At the r²SCAN level, OSeZr (P4/nmm, tetragonal) shows a ΔE_f of -2.60 eV per atom. In the lab, F2HNa (R-3m) shows a formation enthalpy of -920.5 kJ/mol (298.15 K, evaluated thermochemical table). At the r²SCAN level, F2HNa (I4/mcm, tetragonal) shows a ΔE_f of -2.37 eV per atom.